First-principles data

| compound | symmetry | case | method | result | expt. |
|---|---|---|---|---|---|
| CsMnFe₂F₉ | Cmmm | - | DFT-r2SCAN | density 4.04 g/cm3; ΔE vs. competing phases 1 meV/atom; cohesive energy of the solid 4.43 eV atom⁻¹; total DOS at the Fermi energy 0.15 per eV per atom | - |
| Ba4Cr2S4I5 | I4/m | - | r2SCAN+rVV10 | V/N 32.8 Å³/atom | - |
| ScGaN2 | P3m1 | - | DFT-HSE06 | calculated band-gap energy 3.49 eV | - |
| GaAlSb2 | P-4m2 | - | SCAN | V/N 29.0 Å³/atom | - |
| InAl₂N₃ | I-4m2 | - | r2SCAN+D3(BJ) | average electron effective mass 0.23 m_0 | - |
| quadruple perovskite NaCu₃Ru₄O₁₂ | - | - | DFT-r2SCAN | V/N 10.1 Å³/atom | volume 10.16 Å³/atom (diffraction) |
| Ru₄Al₃Si | Im-3m | - | PET-OMAD-S (machine-learned potential) | formation energy from the elements -0.69 eV atom⁻¹ | - |
| A15 V₃Ge | - | fixed V₃Si cell | DFT-PBEsol | DOS within ~0.2 eV of E_F 1.457 states/eV per atom; maximum spin magnetic moment on a single atom 0.000 Bohr magnetons | - |
| ThMo₂Si₂C | P4/mmm | - | DFT-r2SCAN | density 8.51 g/cm3; ΔE vs. competing phases -49 meV/atom; cohesive energy of the solid 6.24 eV atom⁻¹; total DOS at the Fermi energy 0.41 per eV per atom | - |
| Hg₃SnF₆ | R-3 | - | rev-vdW-DF2 | V/N 18.2 Å³/atom | - |
| ordered RbI₁.₅Br₁.₅ | P2₁/m | - | r2SCAN+rVV10 | formation energy from the elements -1.05 eV atom⁻¹ | - |
| Ti₂NiAs | R3m | - | DFT-PBE | largest local moment 0.49 Bohr magnetons; net magnetization 0.00 T; absolute spin polarisation at the Fermi level 0.0 %; energy gain of the FM state over the most stable alternative spin configuration -2 meV per magnetic atom | - |